Calculated properties

Calculations on SiBi4Te7 [P-3m1] with GFN1-xTB (tight binding) (remark: without LO-TO splitting) yield a highest-frequency Γ mode without LO–TO splitting of 240 cm^-1.

Calculations on La2YIn3Se6 [C2/m] with SevenNet-0 (machine-learned potential) (remark: without LO-TO splitting) yield a highest-frequency Γ mode without LO–TO splitting of 146 cm^-1.

With PET-OMAD-S (machine-learned potential), we obtain for ordered Sc0.6In0.4N [No. 139] (remark: without LO-TO splitting) a highest-frequency Γ mode without LO–TO splitting of 605 cm^-1.

Calculations on Co4NiPd3Si4 [I-42m] (on the lattice of Pt4NiPd3Si4) with PET-OMat-S (machine-learned potential) (remark: without LO-TO splitting) yield a highest-frequency Γ mode without LO–TO splitting of 368 cm^-1.

With r2SCAN, we obtain for FeGe2 [No. 140] (+2.4% biaxial strain in the (110) plane) (remark: without LO-TO splitting) a highest-frequency Γ mode without LO–TO splitting of 267 cm^-1.

With PBEsol, we obtain for CaAg2In [No. 225] (at 6 GPa) (remark: without LO-TO splitting) a highest-frequency Γ mode without LO–TO splitting of 229 cm^-1.

Calculations on KAgZrSeS2 [No. 11] with r2SCAN (remark: without LO-TO splitting) yield a highest-frequency Γ mode without LO–TO splitting of 309 cm^-1.

Calculations on hexagonal BN (-0.75% uniaxial strain along [1-100]) with r2SCAN+rVV10 (remark: without LO-TO splitting) yield a highest-frequency Γ mode without LO–TO splitting of 1393 cm^-1. In experiments on unstrained BN (hexagonal, P63/mmc), the highest zone-centre phonon is 1370 cm⁻¹ (Lorentz oscillator parameters from literature infrared data).

With r2SCAN, we obtain for LiTaO3 [P4mm] (remark: has imaginary modes; without LO-TO splitting) a highest-frequency Γ mode without LO–TO splitting of 717 cm^-1.

With r2SCAN, we obtain for MgCdZn2Se4 [Pmm2] (remark: without LO-TO splitting) a highest-frequency Γ mode without LO–TO splitting of 323 cm^-1.

With r2SCAN+rVV10, we obtain for Rb2AgPS4 [P-1] (remark: without LO-TO splitting) a highest-frequency Γ mode without LO–TO splitting of 574 cm^-1.

With r2SCAN+U, we obtain for NiVSbO6 [No. 163] (remark: has imaginary modes; without LO-TO splitting) a highest-frequency Γ mode without LO–TO splitting of 709 cm^-1.